DFT results

- Hf3Ru4Zn [P4/mmm]: r2SCAN volume 16 Å³/atom
- C₇H₆Cl₄N₂O₂ [Cc]: HSE06+D3 volume 13 Å³/atom; vs expt.: volume 13.28 Å³/atom (295 K, diffraction)
- AlBNP [C2/m], at 10 GPa: LDA volume 11 Å³/atom
- Sc2MgAg2Au2In [P-4m2]: r2SCAN volume 19 Å³/atom
- CsCl-type YAu: PET-OMAD-S (machine-learned potential) volume 22 Å³/atom; vs expt.: volume 22.54 Å³/atom (diffraction)
- Sc4RhZn2In [R-3m]: r2SCAN volume 19 Å³/atom
- SeAtBr [P1]: r²SCAN+rVV10 volume 39 Å³/atom
- SrAgSbTe₃ [P2₁/m]: r²SCAN+rVV10 volume 31 Å³/atom